formula; space group; experiment; method; atomic volume [A^3/atom]
ScAg2Al; Fm-3m; volume 17.68 Å³/atom (diffraction); LDA; 16.7